Crystal & Symmetry & System & measured & Theory & Result \\
\hline
YRu$_{3}$Si$_{7}$ & R$\bar{3}$c, #167 & - & - & r2SCAN & Im ε$_{inter}$ at ħω = 3 eV 17; Im ε$_{inter}$ at ħω = 5 eV 15 \\
C$_{16}$H$_{6}$F$_{4}$N$_{2}$O$_{2}$ & P2$_{1}$/c, #14 & - & - & r²SCAN+D3(BJ) & electron effective mass m* 4.09 m0 \\
Pt$_{2}$IrO$_{6}$ & C2/m, #12 & at 600 K & - & r²SCAN+rVV10 & median mean free path of heat carriers 58 nm; median velocity of the phonons responsible for heat conduction 3.9 km s⁻¹; median phonon scattering time for heat-carrying modes 14 ps \\
Sr$_{2}$Ca$_{2}$IrO$_{6}$ & C2, #5 & - & - & r2SCAN & shear modulus G 47.9 GPa; Young modulus 126 GPa; Poisson's ratio 0.32; ρ$_{calc}$ 5.95 g/cm^3; bulk modulus 112 GPa; universal anisotropy index A^U 1.1 \\
NbNiAl$_{2}$ & Pmmn, #59 & on the lattice of NbNiCu2 & - & PBEsol & calculated electronic band gap 0.00 eV \\
CuVO(SeO3)2 & P21/c & - & - & r²SCAN+rVV10 & rms vibrational amplitude of Cu in the a direction at 298 K 0.111 Å; Cu rms displacement from equilibrium along b, ⟨u_b²⟩^(1/2), at 298 K 0.091 Å; r.m.s. amplitude of thermal vibration of Cu along the c-axis at T = 298 K 0.102 Å; rms vibrational amplitude of V in the a direction at 298 K 0.096 Å; V rms displacement from equilibrium along b, ⟨u_b²⟩^(1/2), at 298 K 0.074 Å; r.m.s. amplitude of thermal vibration of V along the c-axis at T = 298 K 0.077 Å \\
Li3Ag2Al5S10 & I-4 & - & - & r²SCANh & net magnetization 0.00 μB per atom \\
KScSeS & C2/m & - & - & MACE-MPA-0 (machine-learned potential) & Debye temperature Θ$_{D}$ from the average sound velocity 324.4 K \\
Rb$_{2}$TeOF$_{4}$ & Cmcm, #63 & - & - & r²SCAN shifted to the HSE06 gap & threshold energy for direct absorption of 1 per micrometer 6.65 eV; calculated offset of the absorption onset above the band gap 0.08 eV; threshold energy for direct absorption of 10 per micrometer 6.77 eV; optical absorption coefficient for vertical transitions at a wavelength of 589 nm 0.00 per μm; ideal PCE at 0.5 μm absorber thickness (direct transitions only) 0.0 % \\
YSc$_{5}$N$_{6}$ & C2/m, #12 & Mg-for-Y substitution & - & DD-RSH-CAM & (-1/0) charge transition level above the VBM 0.00 eV; (-1/0) charge transition level below the CBM 0.97 eV \\
K3GdBr3Cl3 & #4 & - & - & r²SCAN+rVV10 & ρ$_{calc}$ 3.17 g/cm^3; energy above the convex hull of competing phases 29 meV per atom; cohesive energy of the solid 3.81 eV per atom \\
EuIr2Si2 & I4/mmm & - & volume = 16.78 Å³/atom (diffraction) & BEEF-vdW & volume 17.4 Å³/atom \\